{"compound": "Mg2LiGaS4", "space_group": "I-42m", "method": "r2SCAN meta-GGA", "theoretical bandgap [eV]": 3.86}
{"compound": "Li₂HgGeS₂Te₂", "space_group": "C2, #5", "method": "MACE-MPA-0 (machine-learned potential)", "lowest Γ-point phonon frequency excluding acoustic modes (imaginary reported as negative) [1/cm]": 26.59}
{"compound": "KNaFe₂Br₈", "space_group": "P3̄, #147", "method": "HSE06 hybrid DFT", "theoretical smallest direct gap [eV]": 3.13}
{"compound": "LaNi4Cu", "space_group": "P-6m2", "method": "r2SCAN meta-GGA", "ε_2^inter(0.5 eV)": 57, "ε_2^inter(0.75 eV)": 48, "ε_2^inter(1 eV)": 47, "ε_2^inter(1.25 eV)": 40, "ε_2^inter(1.5 eV)": 35, "ε_2^inter(2 eV)": 22}
{"compound": "SrCaAgAs", "space_group": "F4̄3m, #216", "method": "MACE-MPA-0 (machine-learned potential)", "lowest Γ-point phonon frequency excluding acoustic modes (imaginary reported as negative) [1/cm]": 78.32}
{"compound": "MgIr₂Sn", "space_group": "Fm3̄m, #225", "method": "r2SCAN meta-GGA", "first-neighbor distance r(Ir–Sn) [Å]": 2.73, "first-neighbor distance r(Mg–Ir) [Å]": 2.73}
{"compound": "Sc6Fe2Sn", "space_group": "Immm", "method": "r2SCAN meta-GGA", "Curie temp. [K]": 371, "mean-field critical temperature [K]": 718, "θ_CW [K]": 696, "spin wave (SW) bandwidth W_SW [meV]": 328}
{"compound": "BaCuO₄", "space_group": "P1̄, #2", "method": "DFT-LDA", "atomic volume [A^3/atom]": 13.4}
{"compound": "Nb₁₁Ru", "space_group": "Immm, #71", "method": "MACE-MPA-0 (machine-learned potential)", "atomic volume [A^3/atom]": 17.7}
{"compound": "SrYAl₄", "space_group": "F4̄3m, #216", "method": "r2SCAN meta-GGA", "Sr 4d projected DOS at the Fermi level (states/eV per Sr atom)": 0.46, "Y 4d projected DOS at the Fermi level (states/eV per Y atom)": 0.78, "Al 3p projected DOS at the Fermi level (states/eV per Al atom)": 0.30}
{"compound": "YScCo2Ge2", "space_group": "P-3m1", "method": "r2SCAN meta-GGA", "average imaginary part of the interband relative permittivity (800–2500 nm)": 19}
{"compound": "K₅H₃S₅O₁₄", "space_group": "C2/m, #12", "method": "r2SCAN meta-GGA", "atomic volume [A^3/atom]": 15.8, "experiment": "volume 15.94 Å³/atom (diffraction)"}
{"compound": "La₂RhGe₃", "space_group": "Fmmm, #69", "method": "r2SCAN meta-GGA", "E_f [eV per atom]": -0.97}
{"compound": "Cs₃Bi₃PaSe₈", "space_group": "R3̄m, #166", "method": "r2SCAN+rVV10", "E_f [eV per atom]": -1.07}
{"compound": "Ca4AgGa", "space_group": "C2/c", "method": "r2SCAN meta-GGA", "first-neighbor distance r(Ca–Ag) [Å]": 3.05, "first-neighbor distance r(Ca–Ga) [Å]": 3.07}
{"compound": "Sc₃Pt₄Al", "space_group": "P4/mmm, #123", "method": "r2SCAN meta-GGA", "atomic volume [A^3/atom]": 16.9}
{"compound": "LaRu₂Si", "space_group": "Cmcm, #63", "method": "r2SCAN meta-GGA", "E_f [eV per atom]": -0.64}
{"compound": "Hf₃Ti₂SiO₁₂", "space_group": "I4₁/a, #88", "method": "HSE06 hybrid DFT", "theoretical bandgap [eV]": 4.94}
{"compound": "CaMgGe", "space_group": "P-62m", "system": "holes", "method": "HSE06 + SOC", "highest power factor normalised by the relaxation time at 300 K [×10¹⁰ W/(m K² s)]": 4.8, "highest power factor normalised by the relaxation time at 600 K [×10¹⁰ W/(m K² s)]": 18, "highest power factor normalised by the relaxation time at 900 K [×10¹⁰ W/(m K² s)]": 38}
{"compound": "PtSeS", "space_group": "C2/m, #12", "method": "r2SCAN+rVV10", "average on-site harmonic force constant for platinum [N/m]": 329, "average on-site harmonic force constant for selenium [N/m]": 158, "average on-site harmonic force constant for sulfur [N/m]": 174}
{"compound": "VPt₆Ga", "space_group": "P4/mmm, #123", "method": "r2SCAN meta-GGA", "V 3d projected DOS at the Fermi level (states/eV per V atom)": 0.75, "Pt 5d projected DOS at the Fermi level (states/eV per Pt atom)": 0.66, "Ga 4s projected DOS at the Fermi level (states/eV per Ga atom)": 0.022, "Ga 4p projected DOS at the Fermi level (states/eV per Ga atom)": 0.11}
{"compound": "TiAgAl2", "space_group": "P4/mmm", "method": "r2SCAN meta-GGA", "titanium 3d occupation number per atom": 3.0, "occupied Ti 3d band center relative to the Fermi level [eV]": -1.50, "silver 4d occupation number per atom": 9.7, "occupied Ag 4d band center relative to the Fermi level [eV]": -6.02, "aluminum 3p occupation number per atom": 2.4, "occupied Al 3p band center relative to the Fermi level [eV]": -3.58}
{"compound": "AgAl5", "space_group": "P-3m1", "system": "(10-10) surface, 12.4 Å film", "method": "DFT-LDA", "remark": "doubtful: it includes the strain energy of another functional's geometry", "specific surface energy [J m⁻²]": 1.08}
{"compound": "YScB₁₂", "space_group": "P4/mmm, #123", "method": "r2SCAN meta-GGA", "ε_2^inter(3 eV)": 7.9, "ε_2^inter(5 eV)": 8.8}
{"compound": "RbBiO₂", "space_group": "C2/c, #15", "method": "r2SCAN meta-GGA", "bulk modulus K [GPa]": 28}
{"compound": "Rh4Zn3Ge", "space_group": "P4/mmm", "method": "r2SCAN meta-GGA", "reflectivity (450 nm) [%]": 50, "reflectivity (550 nm) [%]": 52, "reflectivity (633 nm) [%]": 49, "reflectivity (650 nm) [%]": 49}
{"compound": "HfZr₃O₈", "space_group": "I4̄2m, #121", "system": "oxygen vacancy (V_{O}), site 8i at 0.25 0.25 0.1", "method": "r2SCAN with HSE06 band edges", "remark": "further charges may be stable", "free-to-bound emission linewidth at 300 K (hole capture in charge state 0) [eV]": 0.63}
{"compound": "F-43m AlAs(110) on R3m MoS2(0001)", "method": "r2SCAN+rVV10", "ideal work of separation [J m⁻²]": 0.25, "closest atomic contact across the interface [Å]": 3.45, "interfacial dipole shift [eV]": -0.11}
{"compound": "Ag₈SF₆", "space_group": "R3̄, #148", "system": "conduction electrons", "method": "r2SCAN + SOC", "remark": "The undoped crystal's own electrons and holes change the coefficient by 10 μV/K or more up to 10¹⁹ per cm³ at 600 K and up to 10¹⁹ at 900 K, and the second set's often at heavier doping and lower temperature too. Those values hang on the gap, and on giving electrons and holes the same relaxation time. r2SCAN usually makes a gap too narrow. HSE06 gives these bands a gap of 1.08 eV", "Seebeck coefficient (1e+18 cm⁻³ doping, 600 K) [μV K⁻¹]": -189, "Seebeck coefficient (1e+19 cm⁻³ doping, 600 K) [μV K⁻¹]": -226, "Seebeck coefficient (1e+20 cm⁻³ doping, 600 K) [μV K⁻¹]": -108}
{"compound": "VFe₂Pt₈", "space_group": "C2/m, #12", "method": "r2SCAN meta-GGA", "Drude plasma energy ħΩ_p [eV]": 3.07, "root-mean-square Fermi velocity [×10⁵ m/s]": 2.67, "λ × ρ_0 [×10⁻¹⁶ Ω m²]": 16.1, "minimum plasma frequency [eV]": 2.87, "maximum plasma energy ħω_p [eV]": 3.38, "resistivity scaling figure of merit ρλ for the best axis [×10⁻¹⁶ Ω m²]": 12.3}
{"compound": "SrMgAg2In2", "space_group": "P-3m1", "method": "PET-OMat-S (machine-learned potential)", "bulk modulus K [GPa]": 41}
{"compound": "Rb₂Rh₃S₄", "space_group": "Fmmm, #69", "method": "HSE06 hybrid DFT", "theoretical smallest direct gap [eV]": 1.66}